| compound | unit cell volume [Å³], experimental |
|---|---|
| TcCl4 (Pbca, 40 atoms per cell, diffraction) | 987.7 |
| YNbO4 (scheelite type, I41/a, Z = 4) | 297.9 |
| Ga3PO7 (R3m, hexagonal axes, Z = 3, single crystal, 293 K, single-crystal XRD) | 364.9 |
| H6C4N2O (Fdd2, Z = 16, 293 K, diffraction) | 1966 |
| NiO (rock salt, Fm-3m, 8 atoms per cell) | 73.09 |
| MgGa2O4 (spinel, Fd-3m, 56 atoms per cell) | 568.1 |
| Na2TeO3 (P21/c, Z = 4, diffraction) | 352 |
| Cl (Cmce, 8 atoms per cell, diffraction) | 232.4 |
| Ce7O12 (R-3, hexagonal axes, 57 atoms per cell, neutron diffraction) | 900.6 |
| La3SnN (Pm-3m, 5 atoms per cell, X-ray powder diffraction) | 132.3 |
| BaCrO4 (Pnma, Z = 4, diffraction) | 369.1 |
| NaYTe4O10 (P42/nbc, 64 atoms per cell, 298 K, diffraction) | 1076 |
| FeSb (NiAs type, P63/mmc, Z = 2) | 75.97 |
| Ti2Fe (E9_2, Fd-3m, Z = 32) | 1447 |
| BaAlGe (P-6m2, 3 atoms per cell, experimental lattice constant quoted from Evans et al.) | 84.28 |
| SiC (α, P63mc, 12 atoms per cell, 298 K) | 124.1 |
| CoS2 (Pa-3, Z = 4, 298 K, precision X-ray powder diffraction) | 169.5 |
| Mn4N (ε, cubic perovskite type, Pm-3m, 5 atoms per cell, 293 K, X-ray diffraction) | 58.05 |
| UB2 (AlB2 type, P6/mmm, 3 atoms per cell) | 33.85 |
| BaBe2Si2O7 (Pmn21, Z = 2, 293 K, diffraction) | 267.8 |
| FeGe (hexagonal B35 (CoSn type), P6/mmm, Z = 3) | 87.86 |
| ThPt2B2C (I4/mmm, 12 atoms per cell, polycrystal, powder X-ray diffraction) | 159.3 |
| RbS (Fm-3m, 8 atoms per cell, diffraction) | 332.8 |
| H6C3N3Cl (P21/c, Z = 4, 293 K, diffraction) | 558.2 |
| CsGeCl3 (cubic, Pm-3m, 5 atoms per cell, 448 K) | 164.1 |
| Cd2Re2O7 (pyrochlore, Fd-3m, Z = 8, single crystal, single-crystal X-ray diffraction) | 1067 |
| C10H9O4 (P-1, 46 atoms per cell, 200 K, diffraction) | 439.4 |
| ScMn6Sn6 (P6/mmm, 13 atoms per cell) | 234.5 |
| Co2Ge3Te3 (rhombohedral, R-3, hexagonal axes, 96 atoms per cell, 293 K, hexagonal setting) | 1987 |
| Na6TlSb4 (C2/c, Z = 8, diffraction) | 2516 |
| ZnH4C5N2O4 (P21/c, 64 atoms per cell, 298 K, diffraction) | 654.9 |
| CaAgBi (P63mc, Z = 2, powder XRD) | 156.3 |